DFT results

Measurements on AgNbO3 (Pbcm) find a volume of 12.15 Å³/atom (292 K, diffraction). Calculations on AgNbO$_3$ (R3c) with r2SCAN yield a cell volume per atom of 12.3 A^3/atom.